rhombohedral Bi(0001) with a cubic Mo(111) overlayer by r2SCAN+rVV10 -> work of separation 2.35 J/m², shortest distance across 2.89 Å, contact potential -0.120 eV
trigonal BaGaIrO$_{6}$ in P312, trigonal by r2SCAN shifted to the HSE06 gap -> calculated onset above band gap 0.00 eV, onset of direct absorption at 10 per μm 1.56 eV, direct absorption at 589 nm 16 per μm, efficiency of an ideal solar cell 0.5 μm thick by direct absorption 31.9 %
tetragonal HfPtPd$_{2}$ in P4/mmm, tetragonal by PET-OMAD-S (machine-learned potential) -> shear modulus (Hill average) 97.90 GPa, Young's modulus (Hill average) 251.9 GPa, elastic constant C11 299.5 GPa, elastic constant C12 156.8 GPa, elastic constant C13 141.5 GPa, elastic constant C33 292.6 GPa
orthorhombic Sr$_{3}$Ir in Cmcm, orthorhombic by r2SCAN+rVV10 -> calculated band gap with spin-orbit coupling 0.00 eV
monoclinic In$_{6}$Te$_{11}$Se$_{4}$ in Cm, monoclinic by G0W0 with spin-orbit coupling -> calculated band gap 1.7 eV
cubic LiScRhSb in F-43m, cubic by MS2 -> hole mass (harmonic mean over directions) 0.350 m_e
Heusler YAu$_{2}$In by r2SCAN meta-GGA -> states at the Fermi level per eV per atom of its element (Y 4d) 0.68, states at the Fermi level per eV per atom of its element (Au 5d) 0.083, states at the Fermi level per eV per atom of its element (In 5s) 0.035, states at the Fermi level per eV per atom of its element (In 5p) 0.47
monoclinic (NH$_{4}$)$_{2}$MoO$_{4}$ in C2/m, monoclinic by r2SCAN+rVV10 -> energy above hull 0.0 meV/atom, cohesive energy 4.08 eV/atom, density 2.34 g/cm³ [observed: (NH4)2MoO4 (phase not stated): density 2.276 g/cm³ (298 K)]
monoclinic Bi$_{2}$Hg$_{3}$S$_{2}$Cl$_{8}$ in C2/m, monoclinic by r2SCAN0 -> calculated least direct gap 5.00 eV [observed: band gap 3.26 eV (optical measurement)]
Zr3Fe2Co in Cmmm by r2SCAN+SOC -> magnetic anisotropy constant 0.18 MJ/m³, magnetic anisotropy energy 0.036 meV per magnetic atom, magnetic anisotropy field 2.1 T, magnetic hardness parameter 2.18, bound on the energy product 9 kJ/m³, spin magnetisation 0.22 T
orthorhombic In$_{2}$Ga$_{5}$As$_{6}$Sb in Imm2, orthorhombic, neutral vacancy on the arsenic sublattice (site 6 of 6), 28-atom cell, from the pure elements by SevenNet-l3i5 (machine-learned potential) -> formation energy 2.3 eV
monoclinic La$_{4}$AuSe$_{2}$S in P2/m, monoclinic by r2SCAN+rVV10 -> wavelength (dip in reflectance) 470 nm, reflectance (dip in reflectance) 17 %